Computed values

With HSE06, we obtain for In2Al4P3As3 (P3m1) a lattice constant a of 4.042 Å, a lattice constant c of 19.85 Å, a density of 3.875 g/cm³, a mean distance to the nearest neighbour of 2.434 Å, a shortest distance from Al to its first shell of neighbours of 2.358 Å and a longest distance from Al to its first shell of neighbours of 2.470 Å.

Calculations on NbFeSi (Pnma) with r2SCAN yield an energy of formation of -0.56 eV/atom.

Calculations on SrN6 (Fddd) with r2SCAN (remark: without LO-TO splitting) yield a top optical phonon of 2183 cm-1.

Calculations on a-Si0.74Ta0.19Al0.07O1.14N0.614 with a learned potential yield a density of 3.748 g/cm³, a number density of 74.093 atoms/nm³ and a mean coordination of the cations of 4.188.

With HSE06+D3(BJ), we obtain for Pt2 S3 Se3 Ti1 (P3m1) (remark: doubtful: it includes the strain energy of another functional's geometry) an energy of formation of -0.74 eV/atom.

With r2SCAN+rVV10, we obtain for AgTe2 (Pa-3) an energy of formation of -0.03 eV/atom.

Calculations on B2 La1 N1 Sb2 (I4/mmm) with HSE06 yield a computed band gap of 0.00 eV.

Calculations on CoSn2 on top of H-terminated diamond(111) with r2SCAN yield an interface energy of -0.44 J/m².

Calculations on CoIr6Zn (C2/m) with r2SCAN yield an elastic constant (C11) of 530 GPa, an elastic constant (C12) of 230 GPa, an elastic constant (C13) of 177 GPa, an elastic constant (C22) of 467 GPa, an elastic constant (C23) of 233 GPa and an elastic constant (C33) of 519 GPa.

With HSE06, we obtain for Bi3 Sb1 Te6 (P21/m) a computed band gap of 0.95 eV.

Calculations on C6H2CdN2O4 (P21/c) with HSE06 yield a computed least direct gap of 4.25 eV and a computed band gap with spin-orbit coupling of 4.16 eV.

Calculations on tinaksite (K2NaCa2TiSi7O19(OH)) with r2SCAN yield an energy of formation of -2.96 eV/atom.

Calculations on C16H6F4N2O2 (P21/c) (pressurized to 4 GPa) with rVV10 yield a volume of 8.8 Å³/atom. Measurements on C16H6F4N2O2 (P21/c) at ambient pressure find a volume of 10.29 Å³/atom (100 K, diffraction).

With LDA, we obtain for Cl6 Pb1 Rb1 Sb1 (P312) (pressurized to 1.5 GPa) a computed smallest direct gap of 2.730 eV.

Calculations on Sc3MnZn2 (P4/mmm) with r2SCAN yield a largest spin moment within a sphere of 3.87 μB.

Calculations on 2H-YCuO2 (P63/mmc) (pressurized to 5 GPa) with r2SCAN yield a lowest optical phonon at the zone centre (negative if imaginary) of 28.74 cm⁻¹, a mean lattice thermal conductivity at 300 K of 13.11 W/(m K), a lattice thermal conductivity across the c axis at 300 K of 13.63 W/(m K), a lattice thermal conductivity along the c axis at 300 K of 12.08 W/(m K) and a mean lattice thermal conductivity at 300 K with a single isotope of each element of 13.22 W/(m K).